DFT results

We ran r²SCAN+rVV10 on HgAlS₂ (space group No. 55) and found that its theoretical density is 5.23 g/cc, its E_hull (compound itself excluded from the hull) is 26 meV per atom and its atomisation energy per atom is 3.50 eV/atom.

When La₃TlC (space group No. 221) is calculated with DFT (r2SCAN), the formation energy from the elements is -0.4 eV/atom.

We ran r²SCAN+rVV10 on AsTeI (space group No. 156) and found that its theoretical density is 5.70 g/cc, its E_hull (compound itself excluded from the hull) is -30 meV per atom and its atomisation energy per atom is 2.44 eV/atom.

We ran r²SCAN+D4 on Ti₂NbSbTe₅ (space group No. 8) and found that its net magnetization is 0.0 μ_B/atom.

When K2MnBr6 (space group Fm-3m) is calculated with r²SCAN+rVV10, the calculated direct band gap is 0.58 eV.

When LiAsF₆ (space group No. 148) is calculated with hybrid DFT (HSE06), the calculated direct band gap is 8.46 eV.

In experiments on HgTe (F-43m), the band gap is 0 eV (a semimetal, at an unstated temperature). When HgTe (space group No. 64) is calculated with hybrid DFT (HSE06), the calculated direct band gap is 0.73 eV.

As measured, AlSb (cubic, F-43m) has a static permittivity of 11.21. We ran DFT-PBEsol on wurtzite AlSb (space group P63mc) (remark: doubtful) and found that its static dielectric constant is 13.

We ran HSE06@PBE on GaAl₂P₃ (space group No. 119) (in the GaAl₂As₃ lattice) and found that its calculated minimum direct band gap is 2.352 eV.

We ran rVV10 on ZrTiP2Cl2 (space group Pm) (remark: doubtful) and found that its hole effective mass (harmonic mean over directions) is 1.289 m_0.

We ran DFT-PBE on Cs₂MnS₂ (space group No. 72) and found that its theoretical density is 3.84 g/cc and its atomisation energy per atom is 3.31 eV/atom.

We ran DFT (r2SCAN) on CsCl-type PdMg (space group No. 221) (remark: doubtful) and found that its ⟨v_F⟩ is 6.478 10⁵ m/s.

We ran DFT-PBEsol on B1 YS ((001)-plane biaxial strain: +1.6%, cell clamped out of plane) and found that its basal-plane ρλ is 10.14 10⁻¹⁶ Ω m², its ρλ product along [001] is 9.727 10⁻¹⁶ Ω m², its elastic strain energy is 8.858 meV per atom and its average of the two in-plane principal stresses (tension taken as positive) is 4.106 GPa.

We ran DFT (r2SCAN) on Al₂AsP (space group No. 166) and found that its DOS near E_F (about ±0.2 eV) is 0.274 states/eV per atom and its ⟨v_F⟩ is 7.145 10⁵ m/s.

When LiZrPdTl (space group No. 216) is calculated with r²SCAN+rVV10 (remark: without LO-TO splitting), the highest Γ-point phonon frequency is 365 cm-1.

When BiI₂Cl (space group No. 12) is calculated with hybrid DFT (HSE06), the calculated band-gap energy is 2.6 eV.

We ran r²SCAN+U on SrCoCl₄ (space group No. 88) and found that its maximum local magnetic moment is 2.62 μ_B, its net magnetization is 0.00 T and its energy change from FM to the most stable non-FM ordering is -2 meV per magnetic atom.

When K₃Ag₃As₂ (space group No. 166) is calculated with DFT (r2SCAN), the formation energy from the elements is -0.4 eV/atom.

When EuInBS3 (space group C2/m) is calculated with r²SCAN+rVV10, the mean atomic volume is 24 Å3/atom.

We ran DFT (r2SCAN) on La₂RuOsGe₂ (space group No. 115) and found that its net magnetization is 0.0 μ_B/atom.

When Mn2Fe2Pt2CoNi (space group Pm) (1 + 1 superlattice) is calculated with LAK, the net magnetization is 2.0 μ_B/atom.

Measurements on FeBO3 (R-3c) find a density of 4.28 g/cm³ (trigonal, 298 K, X-ray density). When calcite-type FeBO₃ is calculated with DFT-PBE, the theoretical density is 4.15 g/cc, the E_hull (compound itself excluded from the hull) is 48 meV per atom and the atomisation energy per atom is 5.88 eV/atom.

We ran r²SCAN+rVV10 on K₂NaBP₂ (space group No. 71) and found that its net magnetization is 0.0 μ_B/atom.

When InBSbP (space group P3m1) is calculated with hybrid DFT (HSE06), the calculated band-gap energy is 0.0 eV.